DFT results

## C11b Cr2Al in I4/mmm, Ni substituting for Cr, 1 in 18
DFT (PBEsol) results
average DOS within approximately ±0.4 eV of the Fermi level: 0.725 states/eV per atom

## Zn₂CuRu in Pm3̄m
DFT (PBEsol) results
average DOS within approximately ±0.4 eV of the Fermi level: 0.712 states/eV per atom
electron spin polarization in an energy window around EF: -4.93 %
largest local magnetic moment (spin contribution): 0.420 μ_B
relative energy E_rel (reference: Fm3̄m ordering): 22.82 meV atom⁻¹

## Rh₆ScP₄ in P6̄, Pt on the Rh site (Pt(Rh)) (11-fold site), 1 in 18
DFT-LDA results
average DOS within approximately ±0.4 eV of the Fermi level: 0.453 states/eV per atom

## cubic FeSrO₃
HSE06 hybrid DFT results
average DOS within approximately ±0.4 eV of the Fermi level: 0.078 states/eV per atom
electron spin polarization in an energy window around EF: 98.75 %
largest local magnetic moment (spin contribution): 3.638 μ_B
measured: ordered moment 2.96 μB (cubic perovskite, single crystal, for Fe, 2 K, single-crystal neutron diffraction)

## GaAlRh₂Ge in Cm
vdW-DF-cx results
average DOS within approximately ±0.4 eV of the Fermi level: 0.457 states/eV per atom

## Ta6WC7 in C2/m
TASK results
average DOS within approximately ±0.4 eV of the Fermi level: 0.317 states/eV per atom

## Au₅Pt in P4/mmm
vdW-DF3-opt1 results
average DOS within approximately ±0.4 eV of the Fermi level: 0.391 states/eV per atom

## V₂Ba₄Se₅S₃ in P1
vdW-DF2 results
average DOS within approximately ±0.4 eV of the Fermi level: 0.395 states/eV per atom
electron spin polarization in an energy window around EF: 94.58 %
largest local magnetic moment (spin contribution): 0.936 μ_B

## Mg₂ZnTi in P4/mmm
TASK results
average DOS within approximately ±0.4 eV of the Fermi level: 0.672 states/eV per atom

## CMo₂ in P3̄m1
DFT-LDA results
average DOS within approximately ±0.4 eV of the Fermi level: 0.537 states/eV per atom

## Pd6BBi2 in Fm-3m
optB88-vdW results
average DOS within approximately ±0.4 eV of the Fermi level: 0.589 states/eV per atom

## Hf₄BC₃ in Pm3̄m, neutral C self-interstitial (Cᵢ), 32-atom cell
DFT (PBEsol) results
average DOS within approximately ±0.4 eV of the Fermi level: 0.214 states/eV per atom

## Pd2Si in P31m, Sb substituting for Pd (4-fold site), 1 in 18
DFT (PBEsol) results
average DOS within approximately ±0.4 eV of the Fermi level: 0.255 states/eV per atom

## Ga₆InSb₅As₂ in R3m, -3% biaxial strain in the (0001) plane
DFT (PBEsol) results
average DOS within approximately ±0.4 eV of the Fermi level: 0.047 states/eV per atom
strain-induced change in total energy: 20.46 meV atom⁻¹
direction-averaged in-plane stress σip (positive for tension): -4.048 GPa

## IrMn in P4/mmm, +1.2% shear strain between [110] and [001]
HSE06 hybrid DFT results
average DOS within approximately ±0.4 eV of the Fermi level: 0.676 states/eV per atom
electron spin polarization in an energy window around EF: -23.31 %

## SnCuMgS₄ in Imma, Sb on the Mg site (Sb(Mg)), 1 in 4
r2SCAN+SOC results
average DOS within approximately ±0.4 eV of the Fermi level: 0.444 states/eV per atom

## CsCl-type AlIr
vdW-DF-cx results
remark: doubtful: the average over energy may be far from the value at the Fermi level itself, and can even change the other way
average DOS within approximately ±0.4 eV of the Fermi level: 0.375 states/eV per atom

## Mg3Cu2Hg2P4 in P-3m1
HSE06 hybrid DFT results
average DOS within approximately ±0.4 eV of the Fermi level: 0.115 states/eV per atom

## SrPdP in P213, Co substituting for Pd, 1 in 8
HSE06 hybrid DFT results
average DOS within approximately ±0.4 eV of the Fermi level: 0.309 states/eV per atom

## delta-WN, B on the N site (B(N)), 1 in 18
HSE12s results
remark: doubtful: the cell isn't fully relaxed
average DOS within approximately ±0.4 eV of the Fermi level: 0.393 states/eV per atom

## Sn₄Ag₃MgBa₂ in C222, Bi on the Sn site (Bi(Sn)) (site 1 of 3), 1 in 12
HSE06 hybrid DFT results
average DOS within approximately ±0.4 eV of the Fermi level: 0.364 states/eV per atom

## In4AsSb3 in P-1, neutral In-on-Sb antisite (site 1 of 2), 32-atom cell
r2SCAN meta-GGA results
average DOS within approximately ±0.4 eV of the Fermi level: 0.475 states/eV per atom

## AuSr₂Sb in P4/mmm
DFT (PBEsol) results
average DOS within approximately ±0.4 eV of the Fermi level: 0.322 states/eV per atom

## Nb₂C in P3̄m1, Zr on the Nb site (Zr(Nb)), 1 in 18
MS-PBEl results
average DOS within approximately ±0.4 eV of the Fermi level: 0.493 states/eV per atom